Simulation summary

LaBiCu$_{2}$O$_{4}$ [P$\bar{3}$m1], using the LaYCu$_{2}$O$_{4}$ cell parameters by DFT (PBEsol) -> hole conductivity effective mass (directional harmonic mean) 1.983 mₑ, elastic stiffness c11 177.0 GPa, elastic stiffness c12 102.8 GPa, elastic stiffness c13 121.2 GPa, elastic stiffness c33 239.5 GPa
WOs$_{3}$ (10$\bar{1}$3) surface [P6$_{3}$/mmc] by r2SCAN meta-GGA -> surface energy σ 3.38 J/m2
CdIn$_{2}$Te$_{4}$ [I$\bar{4}$2m] by r2SCAN+SOC -> volume 36.2 Å3/atom; vs experiment: CdIn2Te4 (I-4): volume = 34.10 Å³/atom (diffraction)
Ca$_{3}$YAs$_{3}$ [P2$_{1}$3] by r2SCAN meta-GGA -> max. phonon frequency 248 cm-1, highest long-wavelength LO phonon frequency ω$_{LO}$ 246 cm-1, first moment of the normalized phonon density of states 153 cm-1, equivalent Debye temperature for the first phonon frequency moment 294 K, maximum phonon gap width Δω$_{max}$ 0 cm-1, zero-point energy 28.5 meV atom⁻¹
CsNdCr$_{2}$O$_{8}$ [P2/c] by r2SCAN shifted to the HSE06 gap -> n(589 nm) at 31° from c 1.93, principal refractive index at 589 nm (24° from a) 2.07, refractive index at 589 nm for light polarized along b 2.08
Ca$_{3}$EuBr$_{8}$ [R$\bar{3}$m] by r2SCAN+U -> average spin moment m$_{s}$ per Eu site including the moments it induces 6.97 μ_B
SrPt2ZnAl [I-4m2] by r2SCAN meta-GGA -> absorption cross section per particle volume (C$_{abs}$/V) for a small sphere immersed in water, 400 to 700 nm 22 μm²/μm³, absorption cross section per particle volume (C$_{abs}$/V) for a small sphere immersed in water, 700 to 1350 nm 6.1 μm²/μm³
Ag$_{2}$In$_{2}$SiSe$_{6}$ [Cc] by HSE06 with spin–orbit coupling -> undoped conductivity σ divided by scattering time τ at 900 K 0.00097 ×10¹⁸ per Ω m s
Hf$_{2}$GeN$_{4}$ [P$\bar{3}$m1] by RPA@r2SCAN -> ΔE$_{f}$ -0.76 eV atom⁻¹
Fe$_{3}$(BO$_{3}$)$_{2}$ [Pnnm] by r2SCAN+U -> elastic constant C$_{44}$ 41.1 GPa, elastic constant C$_{55}$ 52.1 GPa, elastic constant C$_{66}$ 43.3 GPa
Li$_{5}$TlO$_{4}$ [P4$_{2}$/nmc], V$_{\mathrm{Li}}$ defect, 4d position, fractional coordinates 0.25, 0.25, 0.15 by r2SCAN with HSE06 band edges (remark: further charges may be stable) -> zero-phonon transition energy for electron capture by the q = 0 defect 2.19 eV, relaxation energy for electron capture in charge state 0 1.17 eV, average vibrational quantum for electron capture by a centre of charge 0 57 meV, lower bound to the Huang-Rhys S factor for electron capture at a centre in charge state 0 20.7, classical barrier for electron capture by multiphonon emission at a center of charge 0 0.22 eV, E$_{em}$ (radiative e⁻ capture, initial charge 0) 1.02 eV
Bi$_{2}$Te$_{2}$Se (0001) surface [R$\bar{3}$m] by r2SCAN+rVV10 -> VBM depth below vacuum 5.43 eV
Pb3SeS2 [C2/c] by r2SCAN+rVV10 -> average net Bader charge per Pb atom 1.02 e, average net Bader charge per Se atom -0.95 e, average net Bader charge per S atom -1.05 e
Y2Cu4AlGe3 [P-4m2] by r2SCAN meta-GGA -> mean Bader atomic volume of yttrium 15.5 Å3, mean Bader atomic volume of copper 16.3 Å3, mean Bader atomic volume of aluminum 9.7 Å3, mean Bader atomic volume of germanium 20.0 Å3
zincite (ZnO), (Al$_{\mathrm{Zn}}$–Al$_{\mathrm{Zn}}$) defect complex by r2SCAN meta-GGA -> pair binding energy for Al$_{\mathrm{Zn}}^{+}$ + Al$_{\mathrm{Zn}}^{+}$ -> (Al$_{\mathrm{Zn}}$–Al$_{\mathrm{Zn}}$)$^{2+}$ (energy released on pairing) -0.58 eV
Mg$_{3}$Au$_{2}$Bi [P4/mmm] by r2SCAN meta-GGA -> average net Bader charge per Mg atom 1.58 e, average net Bader charge per Au atom -1.89 e, average net Bader charge per Bi atom -0.96 e
BaPtAl$_{4}$Ge$_{2}$ [R$\bar{3}$m] by r2SCAN meta-GGA -> interband contribution to ε$_{2}$ at 0.5 eV 24, interband contribution to ε$_{2}$ at 0.75 eV 17, interband contribution to ε$_{2}$ at 1 eV 10, interband contribution to ε$_{2}$ at 1.25 eV 12, interband contribution to ε$_{2}$ at 1.5 eV 17, interband contribution to ε$_{2}$ at 2 eV 19
Ca$_{3}$CoScO$_{6}$ [R$\bar{3}$c] by HSE06 hybrid DFT -> calculated E$_{g}$ (direct) 4.64 eV, calculated band gap in the presence of spin-orbit coupling 4.62 eV
Cs$_{3}$Ag$_{2}$Br$_{2}$Cl$_{3}$ [I4/mmm] by r2SCAN+rVV10 -> volume 36.0 Å3/atom
BaSnF6 [R-3], mobile electrons by HSE06 with spin–orbit coupling -> Seebeck coefficient at 600 K and a carrier concentration of 1e+18 cm⁻³ -522 μV K⁻¹, Seebeck coefficient at 600 K and a carrier concentration of 1e+19 cm⁻³ -326 μV K⁻¹, Seebeck coefficient at 600 K and a carrier concentration of 1e+20 cm⁻³ -146 μV K⁻¹, Seebeck coefficient at 600 K and a carrier concentration of 1e+21 cm⁻³ -39 μV K⁻¹
Y2Mn2ReNiSi4 [I-4] by DFT (PBEsol) (remark: doubtful) -> net spin moment 0.28 Bohr magnetons per atom
Cu$_{3}$MgNi$_{4}$O$_{12}$ [Im$\bar{3}$] by r2SCAN+U -> frequency of the uppermost O NQR line 2.74 MHz
Hf$_{2}$ZrN$_{4}$ [Cmcm] by r2SCAN meta-GGA -> electron effective mass m$_{n}$* (density of states) 0.63 mₑ, 300 K effective density of conduction-band states N$_{C}$ 1.2e+19 cm⁻³, E$_{CB2}$ − E$_{CB1}$ 0.71 eV, hole eff. mass 0.91 mₑ, density-of-states mass m$_{d}$* for holes 1.3 mₑ, N$_{V}$ (300 K) 3.9e+19 cm⁻³
Cu$_{2}$CdGeTe$_{2}$Se$_{2}$ [C2], F$_{\mathrm{Te}}$ defect, under the most favorable growth conditions for the defect by r2SCAN+rVV10 with HSE06 band edges (remark: further charges may be stable) -> defect formation energy E^f for a mid-gap Fermi level 1.58 eV